Computed values

Formula & Space group & System & Method & Result & measured \\
\hline
Ba$_{3}$HfTi$_{2}$O$_{9}$ & Cmm2, no. 35 & - & SevenNet-0+D3(BJ) (machine-learned potential) & shear modulus (Hill average) 87.00 GPa; Young's modulus (Hill average) 215.4 GPa & - \\
CoRuAl$_{2}$ & P4/mmm, no. 123 & 1 + 1 superlattice & PBE & shear modulus (Hill average) 109.3 GPa; Young's modulus (Hill average) 275.0 GPa; Drude plasma energy (mean over directions) 5.051 eV; Drude plasma energy (in the basal plane) 5.202 eV; Drude plasma energy (along c) 4.733 eV; resistivity times mean free path, ρλ (mean over directions) 10.04 10⁻¹⁶ Ω m² & - \\
cubic GaSb & - & - & PBEsol & shear modulus (Hill average) 31.01 GPa; Young's modulus (Hill average) 77.48 GPa; elastic constant C11 80.78 GPa; elastic constant C12 36.90 GPa; elastic constant C44 39.10 GPa; Poisson's ratio (Hill average) 0.249 & shear modulus 34.2 GPa (isotropic average of measured elastic constants), Young's modulus 76 GPa (sphalerite), C11 88.39 GPa (single crystal, 298 K), C12 40.3 GPa (cubic), C44 43.2 GPa (cubic), Poisson's ratio 0.3 (sphalerite) \\
half-Heusler MgPtSb & F-43m & - & PET-OMAD-S (machine-learned potential) & shear modulus (Hill average) 34.70 GPa; Young's modulus (Hill average) 92.81 GPa; elastic constant C11 134.6 GPa; elastic constant C12 75.52 GPa; elastic constant C44 38.64 GPa; Poisson's ratio (Hill average) 0.338 & - \\
TaNiSi & F-43m & - & SevenNet-0 (machine-learned potential) & shear modulus (Hill average) 29.66 GPa; Young's modulus (Hill average) 83.78 GPa; elastic constant C11 232.4 GPa; elastic constant C12 122.4 GPa; elastic constant C44 19.11 GPa; Poisson's ratio (Hill average) 0.412 & - \\
Sn3Si5 & P-4m2 & - & GFN1-xTB (tight binding) & shear modulus (Hill average) 28.01 GPa; Young's modulus (Hill average) 74.37 GPa; elastic constant C11 112.8 GPa; elastic constant C12 41.25 GPa; elastic constant C13 59.13 GPa; elastic constant C33 102.0 GPa & - \\
ordered Sc$_{0.5}$Al$_{0.5}$N & R$\bar{3}$m, no. 166 & - & PBEsol & shear modulus (Hill average) 160.4 GPa; Young's modulus (Hill average) 391.3 GPa; elastic constant C11 476.2 GPa; elastic constant C12 127.1 GPa; elastic constant C13 94.61 GPa & - \\
rock-salt RbCl & Fm$\bar{3}$m, no. 225 & at 1 GPa & PET-OMAD-S (machine-learned potential) & shear modulus (Hill average) 9.00 GPa; Young's modulus (Hill average) 23.70 GPa; elastic constant C11 50.74 GPa; elastic constant C12 6.85 GPa; elastic constant C44 4.46 GPa; Poisson's ratio (Hill average) 0.316 & RbCl (B1, Fm-3m) at ambient pressure: C44 4.75 GPa (single crystal, 298 K, adiabatic); RbCl (Fm-3m) at ambient pressure: shear modulus 7.8 GPa, C11 37.49 GPa (single crystal, 259 K), C12 6.3 GPa (295 K); RbCl (NaCl structure, Fm-3m) at ambient pressure: Young's modulus 19.73 GPa (polycrystal, 298 K, Voigt-Reuss-Hill average of single-crystal constants, from single-crystal elastic constants); RbCl (rock salt, Fm-3m) at ambient pressure: Poisson's ratio 0.297 (295 K, Hill average from single-crystal stiffnesses, ultrasonic pulse) \\